Computed values

lithium zinc tin selenide Li2ZnSnSe4 [I-42m] / r²SCAN+rVV10 / V/N 24.1 Å³ per atom [observed: Li2ZnSnSe4 (Pc): volume = 24.45 Å³/atom (296 K, diffraction)]
laurite (RuS2), F-on-S substitution / r²SCAN with HSE06 band edges / 300 K emission peak width (FWHM) for capture of a VBM hole by the 0 charge state 0.24 eV
tantalum niobium selenide TaNb2Se6 [C2/m] / r²SCAN+rVV10 / mean Bader effective charge Q_B of Ta 1.83 e / mean Bader effective charge Q_B of Nb 1.52 e / mean Bader effective charge Q_B of Se -0.81 e
cesium cerium uranium selenide Cs2Ce2USe6 [C2/m] / r²SCAN+rVV10 / energy above the convex hull 17 meV atom⁻¹ / cohesive energy of the solid 4.83 eV/atom / calculated density 5.13 g/cm³ / spin-orbit-corrected formation energy per atom -1.882 eV/atom
MgCu2In, (110) film, about 11 Å thick / BEEF-vdW / near-Fermi-level density of states (DOS, window half-width ≈ 0.2 eV) 0.299 states/eV per atom
La4N2Se3 [Pnma] / r²SCAN with spin–orbit coupling / E_g (r2SCAN+SOC) 1.88 eV
barium gadolinium bismuth oxide Ba2GdBiO6 [C2/m] / r2SCAN / hole band mass in a direction inclined at 16° to [100] 1.6 m_e / hole effective mass along the b axis 3.0 m_e / hole effective mass at 16° from the normal to the ab plane 3.4 m_e
Zn8TeSe7 [F-43m], electrons / HSE06 with spin–orbit coupling / 300 K Seebeck coefficient when doped to 1e+18 carriers per cubic centimeter -242 μV/K / 300 K Seebeck coefficient when doped to 1e+19 carriers per cubic centimeter -87 μV/K / 300 K Seebeck coefficient when doped to 1e+20 carriers per cubic centimeter -23 μV/K